| formula | volume of the conventional unit cell, measured |
|---|---|
| Dy2Ru2O7 (pyrochlore, Fd-3m, 88 atoms per cell) | 1053 Å³, or 11.97 Å³ per atom |
| ScMn4Al8 (I4/mmm, Z = 2, diffraction) | 389.7 Å³, or 14.99 Å³ per atom |
| ZnFe2O4 (Fd-3m, 56 atoms per cell) | 601.4 Å³, or 10.74 Å³ per atom |
| NdSe (NaCl type, Fm-3m, 8 atoms per cell) | 206.1 Å³, or 25.76 Å³ per atom |